Computed values

Q: What does the study of a defect (r2SCAN, against HSE06's band edges) give for Cr on the Sn site in ordered ZnSn₀.₅Si₀.₅N₂ [Pmn2₁]?
A: The ΔH_f of the defect at E_F = E_VBM + E_g/2 in its most favorable growth limit is 0.88 eV.

Task: estimate the r2SCAN+U result for Sr₆MnIn(BO₃)₆ [P-1].
Answer: electron occupation of the 2p subshell per boron atom 1.0, centroid of the occupied B 2p PDOS (E_VBM = 0) -5.02 eV, electron occupation of the 2p subshell per oxygen atom 5.1 and centroid of the occupied O 2p PDOS (E_VBM = 0) -3.35 eV

Q: What does r2SCAN+SOC give for valence-band holes in sulvanite Cu₃VS₄ [P-43m] (remark: The undoped crystal's own electrons and holes change the coefficient by 10 μV/K or more up to 10¹⁸ per cm³ at 900 K, and the second set's often at heavier doping and lower temperature too. Those values hang on the gap, and on giving electrons and holes the same relaxation time. r2SCAN usually makes a gap too narrow. HSE06 gives these bands a gap of 2.01 eV)?
A: The thermopower S with 1e+18 carriers/cm³ at 600 K is 690 μV/K, the thermopower S with 1e+19 carriers/cm³ at 600 K is 493 μV/K, the thermopower S with 1e+20 carriers/cm³ at 600 K is 299 μV/K and the thermopower S with 1e+21 carriers/cm³ at 600 K is 128 μV/K.

Task: estimate the r²SCAN result for PbLa2SnO6 [R3] (remark: without LO-TO splitting).
Answer: highest optical phonon frequency at Γ 577 1/cm

Q: What does r2SCAN+rVV10 give for the (10-1) surface of CrTa2Se6 [C2/m] (ending in half a plane of Se over Se, Ta, half a plane of Se and Cr)?
A: The azimuthally averaged tensile surface stress is 0.3 N/m.

Task: estimate the r2SCAN+U result for Ni₅VO₄(BO₃)₂ [Pmc2₁].
Answer: formation energy from the elements -1.8 eV atom⁻¹

Task: estimate the r2SCAN+rVV10 result for Te₂Se [P-3m1].
Answer: real part of the dielectric function at 633 nm -40 and imaginary part of the dielectric function at 633 nm 7.3

Q: What does HSE06 give for Ba2CuO2F2 [I4/mmm]?
A: The calculated band gap E_g is 2.6 eV.

Q: What does r2SCAN+rVV10 give for Tl₂HgSnTe₄ [I-42m]?
A: The average volume per atom is 33 Å³/atom.
Measurements on it find a volume of 31.54 Å³/atom (175 K, diffraction).

Q: What does vdW-DF-cx give for rock-salt LiBr [Fm-3m]?
A: The elastic constant C33 is 53.8 GPa, the elastic constant C44 is 19.9 GPa and the elastic constant C66 is 19.9 GPa.
Measurements on it find a C44 of 19.02 GPa (B1, single crystal, 298 K, adiabatic).

Task: estimate the r²SCAN result for inverse perovskite Ca₃SnO (at 600 K).
Answer: lattice component of thermal conductivity (κ_l) 3.3 W m⁻¹ K⁻¹, isotope-pure lattice thermal conductivity (LTC) 3.4 W m⁻¹ K⁻¹, κ_L at 100 nm grain size 2.8 W m⁻¹ K⁻¹, lattice thermal diffusivity (D_lat) 1.8 mm²/s, isochoric volumetric heat capacity 1.81 MJ/(m³ K) and mode-heat-capacity-weighted average anharmonic linewidth as a percentage of frequency 3.6

Q: What does r2SCAN+rVV10 give for C15H12N2O4S [P-1]?
A: The nearest-neighbour H–N distance is 1.01 Å, the nearest-neighbour C–H distance is 1.08 Å, the nearest-neighbour C–N distance is 1.16 Å, the nearest-neighbour C–O distance is 1.35 Å, the nearest-neighbour C–C distance is 1.37 Å and the nearest-neighbour C–S distance is 1.71 Å.

Q: What does r2SCAN+rVV10 give for C16H15NO3S2 [P-1]?
A: The principal component of the electric field gradient at the nitrogen site is -10.2 ×10²¹ V/m², the nitrogen electric field gradient (EFG) asymmetry parameter is 0.33, the modulus of the nitrogen nuclear quadrupole coupling e²Qq/h is 5.06 MHz and the highest nuclear quadrupole resonance frequency of nitrogen is 4.21 MHz.

Task: estimate the r²SCAN result for C on Al's site next to Ga on Al's site in α-Al2O3 [R-3c] (remark: C_Al–Ga_Al(-4) has rearranged away from the named sites; the host may rearrange around C_Al–Ga_Al(-4); C_Al–Ga_Al(-4) may not be converged).
Answer: metastable (3-/4-) level relative to the valence band maximum 5.12 eV

Task: estimate the MACE-MPA-0 (machine-learned potential) result for Hf4Se [Pm-3m].
Answer: bulk modulus K 123 GPa

Q: What does r²SCAN give for ordered NbCuGe₀.₅Si₀.₅ [P4mm]?
A: The electron occupation of the 4d subshell per niobium atom is 4.4, the Nb 4d-band center vs. E_F (occupied states) is -2.64 eV, the electron occupation of the 3d subshell per copper atom is 9.7, the Cu 3d-band center vs. E_F (occupied states) is -4.01 eV, the electron occupation of the 4s subshell per germanium atom is 1.3 and the Ge 4s-band center vs. E_F (occupied states) is -10.02 eV.